Calculated properties

We ran r²SCAN+rVV10 with HSE06 band edges on CuAl (10-1) [C2/m] on CaS (100) [Fm-3m], fit 2 (remark: this method failed a lab check: a barrier's change between two metals on one substrate) and found that its Schottky barrier height for electrons is 0.738 eV and its Schottky barrier height for holes is 2.66 eV. We ran r2SCAN on CMn6Mo6 (No. 227) and found that its Mo magnetic moment is -0.12 μB and its C magnetic moment is 0.06 μB. When Al10B12Ba8O41 (010) (No. 2) (terminated by a half layer of Ba2O2, with a half layer of Ba2O2 and B beneath) is calculated with r2SCAN, the surface formation energy is 1.07 J/m^2. We ran BEEF-vdW on AuNiIn (F-43m) (on the lattice of AuAgIn) and found that its min. optical phonon freq. at Γ (imag. as negative) is 33.38 cm-1. When Sr2IrPtZn6 (Fm-3m) is calculated with r2SCAN, the average atomic basin volume of strontium from Bader analysis is 21.2 Å^3, the average atomic basin volume of iridium from Bader analysis is 27.0 Å^3, the average atomic basin volume of platinum from Bader analysis is 27.2 Å^3 and the average atomic basin volume of zinc from Bader analysis is 21.1 Å^3. When SnTi2 (001) (No. 139) (13.5 Å film) is calculated with r²SCAN+SOC, the density of electronic states g(E) within roughly 0.2 eV on either side of the Fermi level is 1.577 states/eV per atom. When a neutral C interstitial in AgSn2 (I4/mmm) (27-atom cell, Ag-rich) is calculated with BEEF-vdW (remark: doubtful: it includes the strain energy of another functional's geometry), the energy of formation is 3.33 eV. We ran r²SCAN+rVV10 on amorphous SiO2-SrO (molar ratio 93:7) (remark: a learned potential made the glass; the cells have voids; this method failed its lab check; its conductivities tend to be low) and found that its thermal conductivity at 100 K from Allen-Feldman theory is 0.429 W/m-K, its thermal conductivity at 150 K from Allen-Feldman theory is 0.595 W/m-K, its thermal conductivity at 200 K from Allen-Feldman theory is 0.711 W/m-K, its thermal conductivity at 250 K from Allen-Feldman theory is 0.795 W/m-K, its thermal conductivity at 400 K from Allen-Feldman theory is 0.948 W/m-K and its thermal conductivity at 500 K from Allen-Feldman theory is 1.00 W/m-K. When Cu2La2O5 (No. 84) is calculated with r2SCAN, the in-plane electron effective mass m*ab is 26 m_e and the electron effective mass along [001] is 3.4 m_e. We ran LDA on ordered MnAu5Al0.5In0.5 (No. 139) (spins ferromagnetic) (remark: doubtful: it includes the strain energy of another functional's geometry) and found that its ΔEf is 0.03 eV atom⁻¹. When Na2CdF6 (Fm-3m) is calculated with PBEsol, the ΔEf is -1.74 eV atom⁻¹. We ran LAK on NaS2Yb (No. 166) and found that its volume is 22.2 Å3/atom. Measurements on it find a volume of 22.07 Å³/atom (diffraction). When electrons in Y2Se3 (C2/m) is calculated with r²SCAN with spin–orbit coupling, the thermopower at 900 K for a doping level of 1e+18 cm⁻³ is -640 μV/K, the thermopower at 900 K for a doping level of 1e+19 cm⁻³ is -443 μV/K, the thermopower at 900 K for a doping level of 1e+20 cm⁻³ is -249 μV/K and the thermopower at 900 K for a doping level of 1e+21 cm⁻³ is -85 μV/K. When Ra3SrCa2Se3Te3 (Cm) is calculated with r2SCAN, the mass density is 5.479 g cm⁻³, the mean nearest-neighbour distance is 3.219 Å, the unit-cell parameter a is 8.135 Å, the cell parameter along the b axis is 14.09 Å, the c-axis lattice parameter is 8.212 Å and the angle between the a and c axes of the conventional cell is 109.3 degrees. We ran r2SCAN on Ruddlesden-Popper Ba2O4Sn (No. 139) (+4.5% uniaxial strain along [100]) and found that its c-axis lattice parameter is 13.15 Å, its mass density is 6.429 g cm⁻³, its mean nearest-neighbour distance is 2.231 Å, its shortest center-to-vertex distance in the Sn coordination polyhedron is 2.053 Å, its first-shell Sn bond distance (max.) is 2.174 Å and its avg. transverse strain εT is -0.984 %. Experimentally, Ba2O4Sn (I4/mmm) has a density of 6.4 g/cm³ (nanostructure, experimental, nanocrystalline powder, hydrostatic in toluene). Experimentally, unstrained Ba2O4Sn (I4/mmm) has c = 13.299 Å (neutron powder diffraction). When ordered GaSb0.75As0.25 (No. 121) is calculated with r²SCAN+rVV10, the Ga phonon band center is 167 cm-1, the Sb phonon band center is 133 cm-1 and the As phonon band center is 178 cm-1.